Task: estimate the r2SCAN+rVV10 result for CsHgBr2F in P21/m.
Answer: effective mass of electrons 0.48 m₀

Task: estimate the DFT (r2SCAN) result for ordered Mg0.75Hg0.25Te in No. 215.
Answer: calculated density 4.765 g/cm^3, mean nearest-neighbour (NN) spacing 2.802 angstrom, lattice constant a 6.489 angstrom, avg. distance from Hg to its 4 NNs 2.857 angstrom and avg. distance from Mg to its 4 NNs 2.794 angstrom

Task: estimate the r2SCAN+U result for Cr1 Cs1 O7 V2 in No. 13 (calculated at 600 K).
Answer: median velocity of phonons carrying heat along the worst-conducting direction 1.6 km s⁻¹ and median relaxation time of heat-carrying phonons along the lowest-κ direction 9.6 ps

Q: What does r2SCAN+rVV10 give for Ga2 O5 Se1 in No. 2?
A: The net magnetization is 0.00 μB/atom.

Task: estimate the DFT (r2SCAN) result for In1 Ni2 Pr1 in No. 51.
Answer: number of electrons in occupied 5d states per Pr atom 2.4, Pr 5d-band center vs. EF (occupied states) -2.40 eV, number of electrons in occupied 3d states per Ni atom 8.9, Ni 3d-band center vs. EF (occupied states) -1.77 eV, number of electrons in occupied 5s states per In atom 1.2 and In 5s-band center vs. EF (occupied states) -5.97 eV

Q: What does DFT (r2SCAN) give for Ga2 O6 Sr3 in No. 139 (calculated at 300 K)?
A: The 100 × F_cubic/F_harmonic at classical thermal displacements is 16, the four-phonon percentage of the total scattering rate of heat-carrying phonons is 7 and the percentage of lattice thermal conductivity from wave-like tunnelling is 10.

Q: What does DFT (r2SCAN) give for Co4 In1 Ti5 in No. 123?
A: The first-neighbor distance r(Ti–Co) is 2.56 angstrom and the first-neighbor distance r(In–In) is 2.97 angstrom.

Q: What does rMS-RPBEl give for Li1 Na1 Te1(100) surface in No. 129 (thickness t = 13.4 Å)?
A: The calculated electronic band gap is 2.58 eV.

Task: estimate the DFT (r2SCAN) result for B2 Ni1 W2(010) surface in No. 71 (thickness t = 4.5 Å).
Answer: specific surface energy 3.15 J/m^2

Task: estimate the DFT (r2SCAN) result for warwickite-type MgGaO(BO3).
Answer: upper limit of the phonon spectrum 1499 1/cm, highest LO phonon frequency at Γ 1499 1/cm, phonon band centre 506 1/cm, θD (from mean phonon frequency) 971 K, width of the largest phonon bandgap 169 1/cm and zero-point vibrational energy 94.1 meV/atom

Q: What does r2SCAN+rVV10 give for LaMg2(111) (Fd-3m) on top of V2O5(001) (P2_1/m) (remark: this method failed a lab check: work of separation)?
A: The ideal work of separation is 4.90 J/m^2.

Task: estimate the PET-OMat-S (machine-learned potential) result for MgZn2Se3 in I-4m2 (-3% biaxial strain in the (001) plane).
Answer: lattice thermal conductivity at 300 K, averaged over x, y and z 11.90 W m⁻¹ K⁻¹, phonon thermal conductivity κph in the plane normal to c at 300 K 13.22 W m⁻¹ K⁻¹ and direction-averaged lattice contribution to the thermal conductivity at 300 K with every element isotopically pure 12.44 W m⁻¹ K⁻¹
As measured, unstrained MgZn2Se3 (alloy, P63mc) has a thermal conductivity of 2.287 W/(m K) (295 K, photopyroelectric calorimetry).

Task: estimate the DFT (r2SCAN) result for Co1 Zn1 in No. 141 (remark: the magnetic order is undecided).
Answer: net magnetization 0.78 μB/atom

Task: estimate the DFT (r2SCAN) result for CoPt3 in R-3m.
Answer: atomic volume 14.4 Å3/atom
Measurements on CoPt3 (Pm-3m) find a volume of 14.06 Å³/atom (diffraction).

Task: estimate the DFT (r2SCAN) result for Ag1 O8 Ta3 in No. 72.
Answer: upper limit of the phonon spectrum 890 1/cm, phonon band centre 363 1/cm, θD (from mean phonon frequency) 697 K, width of the largest phonon bandgap 0 1/cm, zero-point vibrational energy 67.6 meV/atom and cv at 298 K 0.290 J/(g K)

Task: estimate the DFT (r2SCAN) result for Au1 Hf1 N1 Ti2 in No. 123.
Answer: Hf quadrupolar asymmetry parameter ηQ 0.00, EFG Vzz (Ti) -7.67 ×10²¹ V/m² and Ti quadrupolar asymmetry parameter ηQ 0.08

Task: estimate the DFT (r2SCAN) result for Ni2 Pd1 Se2 in No. 139.
Answer: calculated density 8.10 g/cm^3

Q: What does DD-RSH-CAM give for P1 Sb1 Si1 Zn1 in No. 24?
A: The calculated electronic band gap is 1.00 eV.

Q: What does DFT (r2SCAN) give for Al2 Cu5 Ga3 S1 Se9 in No. 5?
A: The net magnetization is 0.00 μB/atom.

Task: estimate the r2SCAN+rVV10 result for Br2 Cl6 Pu1 in No. 15.
Answer: ΔHf -1.19 eV/atom

Q: What does DFT (r2SCAN) give for Ge2 Ir1 in No. 12?
A: The optical absorption per unit volume of a small spherical particle in water between 400 and 700 nm is 8.7 μm²/μm³ and the optical absorption per unit volume of a small spherical particle in water between 700 and 1350 nm is 5.0 μm²/μm³.

Task: estimate the DFT (r2SCAN) result for Ta2AlC MAX phase in No. 194.
Answer: relative change in cell parameter a (%) for a relative volume change of 1% 0.33 and per cent change in c-axis length for a unit-cell volume change of 1 per cent 0.34

Q: What does DFT (r2SCAN) give for the (C_Ga–Ge_Ga) defect complex in Ga1 N1 (remark: at or just beyond a band edge in HSE06)?
A: The (+/0) donor level above the valence band is 2.70 eV.

Task: estimate the r2SCAN50 result for Ga1 P1.
Answer: calculated electronic band gap 4.39 eV
Experimentally, Ga1 P1 (F-43m) has a band gap of 2.26 eV (cubic, 300 K).